crystal; space group; system; theory; remark; result; experimental value
AuCu3-type YSn3; Pm-3m; -; r2SCAN; -; total magnetic moment per atom 0.00 Bohr magnetons per atom; -
CaTi2O5; Pmmn; -; r2SCAN; -; total magnetic moment per atom 0.00 Bohr magnetons per atom; -
ordered AlP0.5Sb0.5; P3m1; -; HSE06; -; calculated Eg 0.83 eV; -
Pt3La3As2P; P-3m1; -; r2SCAN; -; "volumetric mass density 9.87 g/cm³; decomposition energy ΔEd (compound minus competing phases) 10 meV per atom; E_coh per atom 5.71 eV per atom; DOS at the Fermi level 0.24 per eV per atom"; -
ordered Ge0.5Si0.5C; R3m; ε_biax = +2% in the (0001) plane; PBEsol; -; calculated Eg 0.49 eV; -
Th(NH2)N; P21/c; -; HSE06; -; calculated smallest direct gap 3.93 eV; -
VPSe3; R-3; -; r2SCAN linear response, Monte Carlo; -; Néel temperature from linear-response theory 267 K; -
PaAcC2; R-3m; -; r2SCAN; -; total magnetic moment per atom 0.00 Bohr magnetons per atom; -
HT-CoLiO2; -; at 6 GPa; WC; -; calculated min. direct gap 1.100 eV; -
wurtzite-stannite MgCu2SiSe4; -; -; r2SCAN; -; "electron effective mass for density of states calculations 0.177 m_0; smallest principal value of the conduction-band effective mass tensor 0.175 m_0; m*e along the heaviest axis 0.202 m_0; interband spacing to the next-higher band at the electron band edge 0.68 eV; density of states effective mass of holes mdh 1.217 m_0; lowest hole effective mass in any crystal direction 0.408 m_0"; -
Sn2CuPd; P-3m1; -; PBEsol; -; volume per atom 19.0 Å³ per atom; -
InNaO2; R-3m; -2.25% [0001] uniaxial strain; GLLB-SC; doubtful; hole conductivity effective mass (directional harmonic mean) 1.821 m_0; -
InNaSe2; I-42d; -; r2SCAN+rVV10; -; "volumetric mass density 4.18 g/cm³; decomposition energy ΔEd (compound minus competing phases) 42 meV per atom; E_coh per atom 3.27 eV per atom"; -
AlB2-type VB2; P6/mmm; +0.75% [11-20] uniaxial strain; r2SCAN; -; volume per atom 7.8 Å³ per atom; unstrained VB2 (P6/mmm): volume 7.93 Å³/atom (295 K, diffraction)
ZrLi2S3; P2_1/m; -; PBE; -; "volumetric mass density 3.05 g/cm³; decomposition energy ΔEd (compound minus competing phases) 17 meV per atom; E_coh per atom 4.60 eV per atom"; -
NiPtO4; C2/m; isolated sheet, number of layers: 2; PBE+D3(BJ); -; energy of cleavage 0.40 J/m2; -